crystal & space group & case & observed & theory & result \\
\hline
NaAlSeCl2 & Ima2 & - & - & r²SCAN & ΔE_f -1.66 eV per atom \\
ThO(CO3) & Pmm2 & - & - & r²SCAN & optical dielectric constant 3.01 \\
Fe6ZnGa & Fm-3m & - & - & r²SCAN & cell volume per atom 12.1 Å³ per atom \\
NbWTe4 & Cm & two-dimensional structure, 2-layer slab & - & LDA & cleavage energy 0.41 J m⁻² \\
LaYSc2O6 & P-3m1 & -1.5% isotropic strain within the (0001) plane & - & r²SCAN & strain energy E_s 5.503 meV atom⁻¹; average in-plane stress (σ_xx + σ_yy)/2 (tensile > 0) -4.032 GPa \\
Sc2Re2C3 & C2/m & - & - & r²SCAN+rVV10 & signed spin polarisation of the current (majority +, minority −) 0.0 %; √⟨v_F²⟩ 3.94 10⁵ m/s; minimum plasma frequency over all directions 2.68 eV; resistivity–MFP product 18.8 10⁻¹⁶ Ω m²; ρλ figure of merit along the optimum axis 14.3 10⁻¹⁶ Ω m²; ρ × λ (worst-case axis) 25.8 10⁻¹⁶ Ω m² \\
ScTa2C2N & P4/nmm & - & - & r²SCAN+rVV10 & signed spin polarisation of the current (majority +, minority −) 0.0 %; √⟨v_F²⟩ 7.66 10⁵ m/s; minimum plasma frequency over all directions 5.26 eV; resistivity–MFP product 9.9 10⁻¹⁶ Ω m²; ρλ figure of merit along the optimum axis 8.9 10⁻¹⁶ Ω m²; ρ × λ (worst-case axis) 12.8 10⁻¹⁶ Ω m² \\
NbHfCN & P4/mmm & - & - & r²SCAN & second-order elastic constant C13 129.8 GPa; second-order elastic constant C33 564.9 GPa; second-order elastic constant C44 151.5 GPa; direction-averaged ω_p 7.473 eV; basal-plane Drude plasma energy ħω_p 7.550 eV; Drude plasma energy ħω_p along the c axis 7.315 eV \\
BaFeO3 & C2/m & - & - & r²SCAN & calculated minimum direct band gap 0.32 eV \\
Mg2SnSiO6 & Cm & - & - & HSE06@PBE & calculated E_g^dir 4.089 eV \\
RbN3 & P4/mmm & - & - & PBEsol & frequency of the lowest Γ-point optical mode (negative values denote imaginary frequencies) 97.22 cm-1; ⟨ε_∞⟩ 2.538; directionally averaged long-wavelength refractive index 1.593; optical anisotropy Δn (n_e − n_o) 0.412 \\
BaTaNbO6 & Pmc2_1 & - & - & PBEsol & cell volume per atom 13.7 Å³ per atom \\
Ir4PtBe7 & P4/mmm & - & - & r²SCAN+rVV10, from the Fermi surface & average plasma frequency 6.52 eV \\
Na2MnO4 & Fd-3m & double counting: following, kelvin: 600 & - & PBEsol+DMFT at 600 K, paramagnetic & paramagnetic DFT+DMFT gap 0.0 eV; effective mass enhancement from dynamical mean-field theory 1.9; Sommerfeld parameter γ per f.u. in dynamical mean-field theory (DMFT) 31.8 mJ/(mol K²); maximum persistent local magnetic moment along one axis in the paramagnetic state (DMFT) 0.8 μ_B; maximum instantaneous local moment along a single axis (DMFT) 1.91 μ_B \\
L12 AgAu3 & Pm-3m & - & - & PET-OMAD-S (machine-learned potential) & incompressibility 145 GPa \\
KBS2 & R-3c & - & volume 24.41 Å³/atom (diffraction) & r²SCAN & cell volume per atom 24.9 Å³ per atom \\
Na2CO3 & C2 & - & - & HSE06 & calculated minimum direct band gap 6.17 eV \\
CaC2-I & I4/mmm & under 10 GPa & CaC2 (P-1) at ambient pressure: volume 16.32 Å³/atom (diffraction) & r²SCAN+D3(BJ) & cell volume per atom 13.8 Å³ per atom \\
SnTeS4 & P-3m1 & - & - & r²SCAN+rVV10 & cell volume per atom 23.8 Å³ per atom \\
B2 ScPt & Pm-3m & - & - & WC & DOS near E_F (about ±0.2 eV) 0.587 states/eV per atom; mean Fermi velocity ⟨v_F⟩ 7.650 10⁵ m/s \\
Ba2SrV2O8 & R3m & - & - & r²SCAN+rVV10 & cell volume per atom 15.0 Å³ per atom \\
Ir2S3 & Pbcn & - & - & r²SCAN & incompressibility 191 GPa \\
La3SbSe6 & Pm & - & - & r²SCAN+D4 & ρ 4.89 g/cm³; signed distance to the hull of all other phases (positive above) 115 meV atom⁻¹ \\
B1 NaCl & - & -1% uniaxial strain parallel to [001] & unstrained NaCl (Fm-3m): volume 21.99 Å³/atom (293 K, diffraction) & PET-MAD-S 1.6 (machine-learned potential) & cell volume per atom 21.8 Å³ per atom \\
K5Ag2Se2Cl3 & P-3m1 & - & - & HSE06 & calculated minimum direct band gap 1.42 eV \\
defect chalcopyrite HgAl2Se4 & - & - & - & r²SCAN & total magnetic moment per atom 0.00 μB/atom \\
WS2, doped with 10^20.7 cm⁻³ Nb, grown at 1100 °C with anion share 0.65 & - & - & - & VASP (PBEsol with hybrid band edges) & decimal logarithm of the hole number density per cubic centimetre 20.70; log10 of the solubility limit in cm⁻³ 20.42 \\
TiMo & Imma & - & - & r²SCAN & total magnetic moment per atom 0.00 μB/atom \\
CaB6 & Pm-3m & - & volume 10.21 Å³/atom (diffraction) & PET-OMAD-S (machine-learned potential) & cell volume per atom 10.0 Å³ per atom \\
K5SbS4Cl2 & Amm2 & - & - & r²SCAN & ion-clamped dielectric constant (r²SCAN) 2.90 \\
FeNiP4 & P2_1 & - & - & HSE06 & calculated band gap E_g 1.03 eV \\
2H-CuGaO2 & P6_3/mmc & - & - & rev-vdW-DF2 & average electron effective mass 0.45 m0 \\